Calculated properties

We ran HSE06 hybrid DFT on HgGaF$_4$ (P-1, no. 2) and found that its theoretical smallest direct gap is 4.30 eV and its theoretical band gap in the presence of spin-orbit coupling is 4.18 eV.
When BaPd (Fm-3m, no. 225) is calculated with r2SCAN meta-GGA, the heat of formation is -0.46 eV atom⁻¹.
We ran r²SCAN, from the optical spectrum on Li$_2$Al (Cmcm, no. 63) and found that its Drude plasma energy ħω_p is 4.91 eV.
When α-bismuth trioxide is calculated with r²SCAN+rVV10, the total (electronic + ionic) dielectric constant is 32.6. When it is measured, the static permittivity is 18.2 (298 K, at 2 MHz).
When RhCuAl2 (Fm-3m) is calculated with r2SCAN meta-GGA, the D(E) averaged from about 0.2 eV below to about 0.2 eV above E$_F$ is 0.334 states/eV per atom and the mean Fermi velocity ⟨v$_F$⟩ is 8.881 10⁵ m/s.
When tetragonal YC2 (I4/mmm) (at 12 GPa) is calculated with DFT (PBEsol), the product of resistivity and electron mean free path in the ab plane is 10.84 10⁻¹⁶ Ω m² and the ρ$_0$ × λ (∥ c) is 7.740 10⁻¹⁶ Ω m².
We ran r²SCAN+rVV10 on pilsenite (Bi$_4$Te$_3$) and found that its heat of formation is -0.20 eV atom⁻¹.
We ran r2SCAN meta-GGA on cubic rubidium selenide (P = 2 GPa) and found that its average volume per atom is 39.1 Å3/atom. In the lab, Rb2Se (Fm-3m) at ambient pressure shows a volume of 42.97 Å³/atom (diffraction).
When PdIn (Pm-3m) is calculated with DFT (PBEsol), the density ρ is 10.77 g/cm^3, the mean distance to the closest neighbouring atom is 2.809 Å, the cell parameter a is 3.243 Å and the average nearest-neighbor distance at the 8-coordinate Pd site is 2.809 Å. In experiments on PdIn (Pm-3m), a = 3.25 Å (B2).
When BaAgSn$_3$ (I4mm, no. 107) is calculated with DFT (PBEsol), the bulk resistivity at room temperature is 19.3 μΩ-cm.
We ran PBE+D3(BJ) on a 2D sheet of BiSc$_3$SeTe$_5$ (Cm, no. 8) (layer count 2) and found that its energy of cleavage is 0.54 J/m2.
When hcp sodium is calculated with DFT (PBE), the D(E) averaged from about 0.2 eV below to about 0.2 eV above E$_F$ is 0.463 states/eV per atom and the mean Fermi velocity ⟨v$_F$⟩ is 10.64 10⁵ m/s.
We ran r²SCAN+rVV10 on Cs$_2$KAuF$_6$ (P4/mmm, no. 123) and found that its signed distance to the hull of all other phases (positive above) is 15 meV/atom.
When NbRuSb (F-43m, no. 216) is calculated with HSE06+D3, the theoretical E$_g$ is 0.97 eV.
We ran DFT (PBE) on Pd$_7$Ga$_2$ (P-1, no. 2) and found that its average volume per atom is 15.2 Å3/atom.
When Zr$_4$NbZn$_3$ (Im-3m, no. 229) is calculated with PBEsol, quasi-harmonic to first order, the α$_L$ (directional mean, 300 K, PBEsol) is 9.7 ×10⁻⁶ K⁻¹, the average α$_L$ (PBEsol, 300–1000 K) is 10.2 ×10⁻⁶ K⁻¹, the average Grüneisen parameter at 300 K (PBEsol) is 1.55 and the thermal pressure coefficient αK_T at 300 K (PBEsol) is 3.43 MPa/K.